| crystal | space group | system | method | result | observed |
|---|---|---|---|---|---|
| Bi₁₂GeO₂₀(100) (I23)/BiVO₄(010) (C2/c) | - | - | r²SCAN+rVV10 | work of separation 0.780 J/m^2; minimum atom–atom distance between film and substrate 2.11 angstrom | - |
| aluminum tin selenide (Al₂SnSe) | I4̄2d | (110) biaxial strain, ε = +2% | DFT-HSE06 | calculated minimum vertical band gap 1.438 eV | - |
| Sr2Mg(BO3)2 | C2/m | - | HSE06+D3 | volume per atom 11.0 Å³ per atom | volume = 11.35 Å³/atom (113 K, diffraction) |
| MnCo4Al3 | R-3m | - | PBEsol+DMFT | largest long-lived d-shell local moment in the paramagnetic state 3.316 Bohr magnetons; largest instantaneous d-electron local moment 3.521 Bohr magnetons | - |